Crystal	Space group	Case	measured	Theory	Remark	Result
lanthanum chloromolybdate	Pc	-	-	r2SCAN	-	volumetric mass density 4.93 g/cm3; decomposition energy ΔEd (compound minus competing phases) -36 meV per atom; cohesive energy Ec 5.96 eV/atom
rocksalt tin monotelluride	Fm-3m	at 3 GPa	SnTe (NaCl type, Fm-3m) at ambient pressure: density 6.43 g/cm³; SnTe (rock salt, Fm-3m) at ambient pressure: a = 6.32 Å	PBEsol	-	lattice constant a 6.170 Å; volumetric mass density 6.966 g/cm3; average nearest-neighbor distance 3.085 Å; d_min(Sn–first shell) 3.085 Å; first-shell Sn bond distance (max.) 3.085 Å; volumetric change -5.457 %
CrB-type CaSi	Cmcm	+1.6% biaxial strain in the (001) plane	unstrained CaSi (CrB type, Cmcm): resistivity 61.8 μΩ cm (300 K, four-point van der Pauw)	PBEsol	-	room-temperature resistivity 34.2 μΩ-cm
perovskite potassium magnesium trifluoride	Pm-3m	at 6 GPa	-	PBEsol+D3(BJ)	-	average electron effective mass 0.51 m_0
GeAs2Te4	R-3m	-	-	r²SCAN+rVV10	-	minimum optical phonon frequency at q = 0 -64 1/cm; max. Gamma-point phonon frequency (incl. LO/TO splitting) 197 1/cm
Mg2CuI5	Cmcm	-	-	r²SCAN+rVV10	-	cell volume per atom 33.5 Å3/atom
arsenic dioxide	Pnma	-	-	r²SCAN with independent particles and G0W0's gap, at 230 nm	-	optical birefringence at λ = 230 nm (provided ħω is below the direct bandgap) 0.039; n at 230 nm (for ħω < direct Eg) 1.96
fluorite-type cobalt disilicide	-	-	-	r2SCAN	without LO-TO splitting	top zone-centre optical mode 348 1/cm